We ran r2SCAN on CdBe5S5Se (space group P3m1) and found that its static dielectric constant ε_0 is 7.9. When positive charge carriers (holes) in TiRuSi (space group Pnma) is calculated with HSE06+SOC, the Seebeck coefficient α for a doping density of 1e+18/cm³ at 300 K is 13 uV/K, the Seebeck coefficient α for a doping density of 1e+19/cm³ at 300 K is 15 uV/K, the Seebeck coefficient α for a doping density of 1e+20/cm³ at 300 K is 36 uV/K and the Seebeck coefficient α for a doping density of 1e+21/cm³ at 300 K is 23 uV/K. We ran r2SCAN on Mg2Ni2In3 (space group C2/m) and found that its plasma frequency is 5.05 eV, its square root of the mean-square Fermi velocity is 7.76 ×10⁵ m/s, its product of resistivity and mean free path is 15.8 ×10⁻¹⁶ Ω m², its minimum plasma frequency is 3.91 eV, its ω_p,max is 6.23 eV and its figure of merit ρλ along the optimal transport axis is 11.0 ×10⁻¹⁶ Ω m². We ran r²SCAN+rVV10 with HSE06 band edges on the mercury vacancy in ordered Mg0.2Hg0.8Se (space group I-4m2) (Wyckoff position 4e at (0, 0, 0.2)) (remark: further charges may be stable) and found that its (+2/+4) thermodynamic transition level above the valence band edge is 0.19 eV, its (+2/+4) thermodynamic transition level below the conduction band edge is 0.23 eV, its (−2/+2) thermodynamic transition level above the valence band edge is 0.28 eV and its (−2/+2) thermodynamic transition level below the conduction band edge is 0.14 eV. When TiNiSn (space group F-43m) (at the lattice parameters of ZrNiSn) is calculated with BLYP, the maximum site-projected spin moment is 0.000 μ_B, the Hill-averaged Poisson ratio is 0.247, the polycrystalline longitudinal sound velocity is 4.460 km/s, the S-wave velocity of the polycrystalline material is 2.585 km/s and the elastic Debye temperature θ_D is 313.6 K. In experiments on unstrained TiNiSn (F-43m), the Debye temperature is 417 K (calorimetric, low-temperature specific heat). In experiments on unstrained TiNiSn (half-Heusler, F-43m), the Poisson's ratio is 0.271 (polycrystal, hot-pressed). When InNbS3 (space group P21/m) (+1% biaxial (100) strain at constant perpendicular cell length) is calculated with HSE06+D3(BJ), the electronic density of states near the Fermi level (within about 0.2 eV) is 0.139 states/eV per atom. When CoPtF6 (space group R-3) (+1.6% equibiaxial strain in (10-10)) is calculated with r2SCAN (remark: without LO-TO splitting), the highest-frequency Γ mode without LO–TO splitting is 555 1/cm. When ordered CsMgP0.5Sb0.5 (space group P4mm) is calculated with M06, the calculated minimum direct band gap is 2.254 eV.